First-principles data

ordered Ge0.125Si0.875 [P-4m2, No. 115] (under biaxial strain of +3% in the (001) plane) was studied in DFT-LDA, where its volume equals 20.7 Å^3/atom.
MoCr3N [Pm-3m] was studied in r²SCAN, where its volume equals 11.6 Å^3/atom.
Within DFT-LDA, NbRhAl2 [P4/mmm] is found to have a volume of 14.5 Å^3/atom.
Nb6BiSb [Pm-3, No. 200] was studied in PET-MAD-S 1.6 (machine-learned potential), where its volume equals 18.9 Å^3/atom.
TaPtTe3 [P21/m, No. 11] was studied in r2SCAN+rVV10, where its volume equals 26.6 Å^3/atom.
Li2CdSnTe4 [I-4, No. 82] was studied in r²SCAN, where its volume equals 33.4 Å^3/atom.
ordered Ga0.5Al0.5P [P3m1, No. 156] was studied in r²SCAN, where its volume equals 20.4 Å^3/atom.
Within r²SCAN, PdAl4 [Ccce, No. 68] is found to have a volume of 17.3 Å^3/atom.
Within r2SCAN+U, Tl3NpI2Br6 [C2/m, No. 12] is found to have a volume of 40.7 Å^3/atom.
MnGe4 [Im-3m, No. 229] was studied in GGA-PBEsol, where its volume equals 17.7 Å^3/atom.
Within r²SCAN, Ni3AgCu2Au2 [R3m] is found to have a volume of 13.3 Å^3/atom.
Within MS1, YMoB4 [P6/mmm, No. 191] is found to have a volume of 10.0 Å^3/atom. Experiment gives YMoB4 (Pbam) a volume of 10.51 Å³/atom (diffraction).
Within HSE, MgHfIrZn [F-43m, No. 216] is found to have a volume of 16.6 Å^3/atom.
Within r²SCAN, Ca4AlSn3 [Pmm2, No. 25] is found to have a volume of 29.9 Å^3/atom.
Within r²SCAN, Zr6RhBi2 [P-62m, No. 189] is found to have a volume of 22.6 Å^3/atom.
Cs2AgBiCl6 double perovskite was studied in GGA-PBEsol, where its volume equals 30.4 Å^3/atom. In experiments on it, the volume is 31.43 Å³/atom (293 K, diffraction).
Within r²SCAN, ordered Cd0.75Mg0.25Se [I-42m, No. 121] is found to have a volume of 28.2 Å^3/atom.
Ni4Al [I4/m, No. 87] was studied in MS-PBEl, where its volume equals 10.9 Å^3/atom.
YNi4Sn [Cmmm, No. 65] was studied in HSEsol, where its volume equals 14.6 Å^3/atom.
ordered Ge0.3Si0.7 [I-4m2, No. 119] was studied in MACE-MPA-0 (machine-learned potential), where its volume equals 21.2 Å^3/atom.
Zr6ScGa2O3 [C2/m, No. 12] was studied in r2SCAN+D3(BJ)-ATM, where its volume equals 16.5 Å^3/atom.
Within PET-OMAD-S (machine-learned potential), Ge6S3Se2Te [Cm, No. 8] is found to have a volume of 21.8 Å^3/atom.
Within r2SCAN+SOC, FeP [Cmcm, No. 63] is found to have a volume of 10.9 Å^3/atom. When FeP (Pna21) is measured, the volume is 11.65 Å³/atom (diffraction).
Within r²SCAN, AgScS2 [P-3m1] is found to have a volume of 19.3 Å^3/atom.
Within r²SCAN, Mg2Pd6Cu [P42/mnm, No. 136] is found to have a volume of 14.8 Å^3/atom.
Within r²SCAN, a chemically disordered alloy of Mo0.75Ta2.25B2 [P4/mbm, No. 127] is found to have a volume of 12.2 Å^3/atom.
Within r²SCAN, BaNiPdAs2 [I-4m2, No. 119] is found to have a volume of 21.4 Å^3/atom.
Within r2SCAN+rVV10, Y6InGe2Te3 [C2/m, No. 12] is found to have a volume of 28.1 Å^3/atom.
Within r²SCAN, La3RhGa3 [C2/m, No. 12] is found to have a volume of 25.1 Å^3/atom.
Within r2SCAN+U, Mn2MoO6 [C2/c] is found to have a volume of 12.2 Å^3/atom.
Within rev-vdW-DF2, SnZn4SSe4 [R3m, No. 160] is found to have a volume of 20.0 Å^3/atom.
AgAsTeO6 [P312, No. 149] was studied in r²SCAN, where its volume equals 12.9 Å^3/atom.